First-principles data

Formula; Space group; Case; expt.; Functional; Remark; Result
tetragonal Hf3RuIn2; P4/mmm, tetragonal; -; -; PET-OMAD-S (machine-learned potential); -; formation energy from the elements -0.35 eV atom⁻¹
Sr4Mn3O10; Cmce; -; -; r2SCAN+U; -; magnetic moment 0.00 μB/atom
hexagonal MnPd5; P-62m, hexagonal; -; -; r²SCAN; the magnetic order is undecided; "maximum local magnetic moment 4.23 μ_B; J_s 0.73 T; FM stabilisation energy against the most favourable competing order 6 meV per magnetic atom"
hexagonal Nb4ZnInC2; P-6m2, hexagonal; -; -; r²SCAN; -; "shear modulus of elasticity 104 GPa; E 258 GPa; transverse contraction ratio 0.25; density 7.87 g/cm³; bulk modulus (K) 169 GPa; universal anisotropy index (5G_V/G_R + K_V/K_R − 6) 0.07"
orthorhombic NbMn2Rh3; Cmmm, orthorhombic; -; -; r²SCAN; -; "shortest Nb–Rh distance 2.62 Å; shortest Mn–Rh distance 2.66 Å"
tetragonal CaWO4; I4_1/a, tetragonal; -; highest zone-centre phonon = 910 cm⁻¹ (spontaneous Raman); PET-MAD, harmonic, on a structure that the potential relaxed and DFT didn't; without LO-TO splitting; top zone-centre optical mode 935 cm⁻¹
orthorhombic CaNi2O4; Pnma, orthorhombic; (201) surface; -; r²SCAN; perhaps lowered by a distortion; surface energy per unit area 1.35 J/m2
trigonal GdSiCl; P-3m1, trigonal; -; -; r2SCAN+rVV10; -; "interlayer sliding barrier 1.65 meV/Å²; interlayer sliding barrier (at the harder gap if there are two) 1.65 meV/Å²"